* Ca₂CuAg₃ (space group Fmmm, No. 69): r²SCAN g(E_F) 0.36 per eV per atom
* Mg₄IrIn (space group C2/c, No. 15): r²SCAN plasma energy 3.50 eV, Fermi velocity v_F (rms) 5.40 ×10⁵ m/s, ρλ 23.4 ×10⁻¹⁶ Ω m², smallest principal plasma frequency 3.25 eV, highest plasma frequency ω_p in any direction 3.63 eV, ρλ product along the best axis 21.5 ×10⁻¹⁶ Ω m²
* AgPtCuAl₅ (space group P4mm, No. 99), uniaxial strain ∥ [001]: +1.5%: r²SCAN mean lateral strain ε_lat -0.476 %
* YAlF₆ (space group Fm3̄m, No. 225), native fluorine interstitial: r²SCAN with HSE06 band edges FWHM at room temperature of the luminescence from electron capture by a centre of charge 0 1.03 eV
* MnCu₄In (space group P6₃mc, No. 186): optPBE-vdW density of states within about 0.4 eV of the Fermi energy 0.401 states/eV per atom, electron spin polarization in an energy window around E_F -12.69 %, maximum local spin moment 3.785 μB; vs lab value: ordered moment = 4.5 μB (for Mn, at 22 K, by neutron diffraction)
* PbInPuCl₆ (space group P3̄1c, No. 163): r²SCAN+rVV10 VB1–VB2 splitting in the spin channel of the VBM 0.00 eV, energy separation between the spin-up and spin-down valence-band maxima 0.85 eV
* hexagonal Pm₂O₃, electrons in the conduction band: r²SCAN + SOC largest ratio of power factor to scattering time at 600 K with a thermopower of at least 100 μV/K in magnitude 21 ×10¹⁰ W/(m K² s)
* PdB (space group I41/amd): GGA-PBEsol volume 10.2 Å3/atom
* ZnV₄(PO₄)₆ (space group P1̄, No. 2): r²SCAN+U C44 73.4 GPa, C55 55.7 GPa, C66 51.7 GPa, C14 -9.8 GPa, C15 3.5 GPa, C16 0.0 GPa
* Sc₈Ge₄P (space group R3̄m, No. 166), under 5 GPa pressure: mTASK (remark: doubtful: the average over energy may be far from the value at the Fermi level itself, and can even change the other way) density of states within about 0.4 eV of the Fermi energy 0.712 states/eV per atom
* Ag₂AlF₅ (space group Cmcm, No. 63): HSE calculated band gap 3.70 eV
* Ca(SCN)₂ (space group C2/c, No. 15), phosphorus-on-sulfur substitution: the study of a defect in HSE06 (with r²SCAN+rVV10's lattice and size correction) E_C − E_D (HSE06) 3.32 eV, HSE06 acceptor ionisation energy of the defect, measured from the top of the valence band 2.25 eV, depth of the deepest CTL from the closest band edge (HSE06 hybrid functional) 2.25 eV